DFT results

[r²SCAN] Rh3AuZn4 [Pmmm]: NN Rh–Zn separation = 2.54 Å, NN Au–Zn separation = 2.62 Å
[r²SCAN] La2GeO4(CO3) [P-1]: averaged La self-IFC = 185 N/m, averaged Ge self-IFC = 586 N/m, averaged C self-IFC = 870 N/m, averaged O self-IFC = 285 N/m
[r²SCAN] Ni3PtSi4 [P2_1/m]: Tc with μ* = 0.10 = 0.00 K, Tc with μ* = 0.16 = 0.00 K
[r²SCAN] V4W4Mo3(311) surface [C2/m], top layer V4W4Mo3, then V4W4Mo3: mean in-plane tensile surface stress = 3.9 N/m
[r²SCAN] Mn3Al [Pm-3m], (110) surface: work function Φ = 4.07 eV
[HSE] Tl3Pr2PmS6 [C2/m] (remark: 4f levels left out): theoretical band-gap energy = 2.15 eV
[r²SCAN] Co3B [Cmcm]: elastic stiffness constant C11 = 311 GPa, elastic stiffness constant C12 = 194 GPa, elastic stiffness constant C13 = 172 GPa, elastic stiffness constant C22 = 380 GPa, elastic stiffness constant C23 = 202 GPa, elastic stiffness constant C33 = 385 GPa
[MS-B86bl] Ni2CuAl [Fm-3m]: formation energy = -0.38 eV atom⁻¹; vs lab value: Ni2CuAl (alloy, Pm-3m): formation enthalpy = -155.6 kJ/mol (high-temperature direct reaction calorimetry)